DFT results

[r2SCAN+rVV10] trigonal EuCa2P2 (P-3m1): volume magnetization μ_0M = 0.60 T, Fermi-level spin polarization = 100 %
[r2SCAN+U] cubic VMnRb2F6 (Fm-3m): volume magnetization μ_0M = 0.16 T
[r2SCAN] monoclinic TiPu2K3S6 (C2/m): volume magnetization μ_0M = 0.42 T
[r2SCAN] Co5As2 (P63cm): volume magnetization μ_0M = 0.79 T, Fermi-level spin polarization = -44 %
[r2SCAN+rVV10] orthorhombic Ni2Te2BrCl (Pmm2): volume magnetization μ_0M = 0.009 T, Fermi-level spin polarization = 3 %
[r2SCAN] orthorhombic IrNi3 (Imm2): volume magnetization μ_0M = 0.65 T, Fermi-level spin polarization = -59 %
[r2SCAN] orthorhombic NpLiCsO3 (Cmcm): volume magnetization μ_0M = 0.33 T
[r2SCAN] monoclinic ScEuSi2O7 (C2): volume magnetization μ_0M = 0.51 T
[r2SCAN] trigonal Ca2Sr (P-3m1): volume magnetization μ_0M = 0.042 T, Fermi-level spin polarization = -8 %
[r2SCAN+rVV10] CrTeSe (C2/m): volume magnetization μ_0M = 0.40 T, Fermi-level spin polarization = 44 %
[r2SCAN] tetragonal Pd14MnW (P4/mmm): volume magnetization μ_0M = 0.23 T, Fermi-level spin polarization = -16 %
[r2SCAN] monoclinic Ti2NpNa2S6 (C2/m): volume magnetization μ_0M = 0.24 T
[r2SCAN] B20 MnSi (P213): volume magnetization μ_0M = 1.00 T, Fermi-level spin polarization = -67 % [experimental value: saturation magnetisation 0.205 T (B20, bulk)]
[r2SCAN+rVV10] monoclinic NiCo5La12 (C2/m): volume magnetization μ_0M = 0.028 T, Fermi-level spin polarization = 12 %
[r2SCAN] BaCu(SeO3)2 (Pmn21): volume magnetization μ_0M = 0.074 T
[r2SCAN+rVV10] triclinic CuClF2 (P-1): volume magnetization μ_0M = 0.18 T
[r2SCAN] Mn2Co3Si (Cmmm): volume magnetization μ_0M = 1.59 T, Fermi-level spin polarization = 71 %
[r2SCAN] monoclinic Sc4Sb3 (C2/m): volume magnetization μ_0M = 0.098 T, Fermi-level spin polarization = 19 %
[r2SCAN] C15 Fe2Zr (Fd-3m): volume magnetization μ_0M = 0.93 T, Fermi-level spin polarization = 11 % [experimental value: net moment 1.15 μB/atom (at 4.2 K, from the saturation magnetisation, on a single crystal)]
[r2SCAN+U] tetragonal Mn7BO12 (I4_1/acd): volume magnetization μ_0M = 1.65 T, Fermi-level spin polarization = 100 %
[r2SCAN+U] monoclinic Mn4CuO8 (C2/m): volume magnetization μ_0M = 1.00 T
[r2SCAN] Mo2Ni9Zn (P4/mmm): volume magnetization μ_0M = 0.17 T, Fermi-level spin polarization = 79 %
[r2SCAN+U] triclinic CrCaP2O7 (P-1): volume magnetization μ_0M = 0.35 T
[r2SCAN] tetragonal ThCe4N5H4 (I-4): volume magnetization μ_0M = 0.057 T